Computed values

crystal	space group	theory	result	lab value
PuNp2S6	Immm	HSE06	calculated minimum direct band gap 1.36 eV	-
Ba2BiTaO6	C2/m	HSE06	calculated minimum direct band gap 3.60 eV; calculated energy gap including spin-orbit interaction 2.91 eV; calculated direct band gap with SOC 2.96 eV	Ba2BiTaO6 (R-3): band gap = 3.2 eV (film, 40 nm, optical absorption)